Computed values

Crystal	Symmetry	Case	Functional	Remark	Result	observed
Mo3PtS7Te	Pm	-2.4% uniaxial strain along [100]	GFN1-xTB (tight binding)	doubtful: it relaxed to a cell whose proportions differ from the given one's by over 8%	E_strained − E_unstrained 3.640 meV/atom; uniaxial normal stress (compression negative) -2.595 GPa	-
Ca3Mg7Zn4	C2/m	-	r²SCAN	-	CIELAB lightness L* 90; CIE 1976 a* coordinate 2; b* 5; C* value in CIELAB color space 5	-
Fe5Ga3	Cmmm	pH: 7	a Pourbaix diagram (r2SCAN, with tabulated energies of ions and oxides)	-	Gibbs free energy relative to the stable Pourbaix phases at 1.23 V and pH 7 4.25 eV/atom; dissolved plus gaseous atom fraction on an O- and H-free basis (pH = 7, E = 1.23 V) 0.00 %; PBR based on oxygen-containing solid products (pH 7, 1.23 V) 2.0	-
SrCaB5O9Cl·H2O	P1	-	r²SCAN	-	3p orbital population per Cl atom (occupied states) 5.7; occupied Cl 3p band center relative to the valence band maximum -1.02 eV	-
BiIrO8Sc2	Cmmm	(010) surface, outermost layer 2 O, subsurface BiSc2IrO4, from the bulk band edges	r²SCAN	-	VBM depth below vacuum 6.81 eV	-
Fe3PdTi4	P4/mmm	-	r²SCAN	-	principal component of the electric field gradient at the titanium site -0.54 ×10²¹ V/m²; asymmetry parameter η of the Ti EFG tensor 0.70; Ti quadrupolar coupling magnitude 3.25 MHz; highest NQR transition frequency for Ti 0.659 MHz; principal component of the electric field gradient at the palladium site 0.45 ×10²¹ V/m²; asymmetry parameter η of the Pd EFG tensor 0.00	-
CIn2Pd2Rh4	P4/mmm	-	r²SCAN	-	formation energy per atom -0.28 eV/atom	-
Br4PuSc	P-1	-	r2SCAN+rVV10	-	m*_e (∥ layers) 1.0 m0; conduction-band density-of-states effective mass 1.9 m0; 300 K effective density of conduction-band states N_C 6.8e+19 cm^-3; energy distance to the next-lowest conduction band with the same spin orientation 0.10 eV; m_h* 6.1 m0; hole effective mass parallel to the layers 4.0 m0	-
NiSb2(110) [Pnnm]/CuAlTe2(110) [I-42d] interface	-	-	r2SCAN+rVV10 with HSE06 band edges	this method failed a lab check: a barrier's change between two metals on one substrate	electron injection barrier 1.38 eV; hole injection barrier 0.734 eV	-
Ag4Ca5Zn	P4/mmm	-	r²SCAN	-	Ca-3d N(E_F) per eV per Ca atom 0.84; Ag-4d N(E_F) per eV per Ag atom 0.032; Zn-3d N(E_F) per eV per Zn atom 0.007	-
IrLaO3	Pnma	hole transport	r2SCAN + spin-orbit coupling	The undoped crystal's own electrons and holes change the coefficient by 10 μV/K or more up to 10¹⁹ per cm³ at 900 K, and the second set's often at heavier doping and lower temperature too. Those values hang on the gap, and on giving electrons and holes the same relaxation time. r2SCAN usually makes a gap too narrow. HSE06 gives these bands a gap of 2.16 eV	largest ratio of power factor to scattering time at 300 K 6.9 ×10¹⁰ W/(m K² s); largest ratio of power factor to scattering time at 600 K 19 ×10¹⁰ W/(m K² s); largest ratio of power factor to scattering time at 900 K 25 ×10¹⁰ W/(m K² s)	-
P2O5	Fdd2	O vacancy, site 16b at 0.08 0.31 0.02, in the growth that favours it most	r2SCAN with HSE06 band edges	further charges may be stable	defect formation energy with E_F halfway between the VBM and CBM 0.33 eV	-
simple cubic As	-	-	r²SCAN	-	plasma frequency ω_p 12.60 eV; root-mean-square Fermi velocity 17.4 ×10⁵ m/s; ρ·λ 5.51 ×10⁻¹⁶ Ω m²	-
perovskite-type O3RbTa	-	-	HSE06+BSE	-	n_BSE(589 nm) 2.453	-
CdCu2SSe3Si	Cm	-	r²SCAN	-	m_h at 5° to the (100) plane normal 0.59 m0; m_h* (∥ b) 0.95 m0; m_h at 5° to [001] 1.4 m0	-
NaMo3Se3	P63/m	-	r²SCAN	-	interband ε_2 at 3 eV 14; interband ε_2 at 5 eV 12	-
alpha-CV2	-	-2% uniaxial strain along [100]	r²SCAN	-	cell volume per atom 10.7 A^3/atom	unstrained CV2 (Pbcn): volume 10.99 Å³/atom (diffraction)
La2MgO4	Cmce	-	r²SCAN	-	stiffness coefficient c44 82.5 GPa; stiffness coefficient c55 96.5 GPa; stiffness coefficient c66 77.8 GPa	-
HgMn4PaS8	R3m	-	r²SCAN	-	centroid of the occupied Pa 5f PDOS (E_F = 0) -2.02 eV; 3p orbital population per S atom (occupied states) 4.8; centroid of the occupied S 3p PDOS (E_F = 0) -3.17 eV	-
Mn2Si2O7	C2/m	-	r2SCAN + spin-orbit coupling	-	anisotropy constant K 1.73 MJ/m³; anisotropy energy E_ani 0.66 meV per magnetic atom	-
AuLa3Te2	C2/m	-	r2SCAN+rVV10	-	5s orbital population per Te atom (occupied states) 1.6; centroid of the occupied Te 5s PDOS (E_F = 0) -11.89 eV; 5p orbital population per Te atom (occupied states) 4.4; centroid of the occupied Te 5p PDOS (E_F = 0) -3.59 eV	-
Ca2Ni2Si	Immm	-	r²SCAN	-	σ_abs/V for a small spherical nanoparticle in water at λ = 400–700 nm 24 μm²/μm³; σ_abs/V for a small spherical nanoparticle in water at λ = 700–1350 nm 4.4 μm²/μm³	-
Rh4Zn3Al	P4/mmm	-	r²SCAN	-	Rh-4d N(E_F) per eV per Rh atom 0.53; Zn-3d N(E_F) per eV per Zn atom 0.020; Al-3p N(E_F) per eV per Al atom 0.15	-
IrLa8Zn2	C2/m	-	r²SCAN	-	average QTAIM charge of La 0.71 e; average QTAIM charge of Ir -2.44 e; average QTAIM charge of Zn -1.61 e	-
H33N23Si44 glass (2.417 g/cc)	-	-	r2SCAN+rVV10	a learned potential made the glass	E-modulus 121.412 GPa; average bond length d_avg 1.953 Å; per-atom formation energy -0.310 eV/atom; scalar pressure 5.145 GPa	-
Cs2TcI5Br	I4mm	-	r2SCAN+rVV10	-	formation energy per atom -1.06 eV/atom	-
N3PTh	Cmcm	-	r²SCAN	-	average QTAIM charge of Th 2.65 e; average QTAIM charge of P 3.59 e; average QTAIM charge of N -2.08 e	-
MnV3	R-3m	-	r²SCAN	-	optical reflectivity R at 450 nm 58 %; optical reflectivity R at 550 nm 60 %; optical reflectivity R at 633 nm 61 %; optical reflectivity R at 650 nm 61 %	-
pyrite-type PdS2	Pa-3	-	r²SCAN	-	density of states at the Fermi level 0.61 per eV per atom	-
β-Ga2O3	-	no spin	r²SCAN	-	cell volume per atom 10.5 A^3/atom	Ga2O3 (C2/m): volume 10.44 Å³/atom (273 K, diffraction)
AgZn2InS4	I-42m	-	r²SCAN	-	cell volume per atom 21.9 A^3/atom	-
AlIn3N4	Cm	C_i	r²SCAN	-	relaxation volume Ω_rel of an interstitial carbon atom 14.4 Å3; C-induced change in net cell magnetic moment (one atom added) 1.89 μB	-